Computed values

Ba3SrC8 (space group C2), +3.6% shear strain between [100] and [010] by PET-OMAD-S+D3(BJ) (machine-learned potential) (remark: without LO-TO splitting) => highest-frequency Γ mode without LO–TO splitting 1870 1/cm
SnGe3Se3Te (space group Pm), -1.6% biaxial strain in the (001) plane by r2SCAN+rVV10 (remark: without LO-TO splitting) => highest-frequency Γ mode without LO–TO splitting 224 1/cm
SiSe2 (space group I-42d), +2.4% biaxial strain in the (001) plane by DFT-r2SCAN (remark: without LO-TO splitting) => highest-frequency Γ mode without LO–TO splitting 448 1/cm [expt.: unstrained SiSe2 (bulk chain structure of edge-sharing tetrahedra, Ibam): highest zone-centre phonon 515 cm⁻¹ (Raman)]
NiZrO3 (space group R-3) by DFT-PBEsol (remark: without LO-TO splitting) => highest-frequency Γ mode without LO–TO splitting 638 1/cm
IrGaO4 (space group I41md) by DFT-PBEsol (remark: without LO-TO splitting) => highest-frequency Γ mode without LO–TO splitting 747 1/cm
Zr2InAl (space group P4/mmm), -0.5% biaxial strain in the (100) plane by DFT-HSE06 (remark: without LO-TO splitting) => highest-frequency Γ mode without LO–TO splitting 307 1/cm
C3H4CuN3S (space group P21/c) by r2SCAN+rVV10 (remark: without LO-TO splitting) => highest-frequency Γ mode without LO–TO splitting 3259 1/cm
Mg2MnNbO6 (space group P1) by r2SCAN+U (remark: without LO-TO splitting) => highest-frequency Γ mode without LO–TO splitting 766 1/cm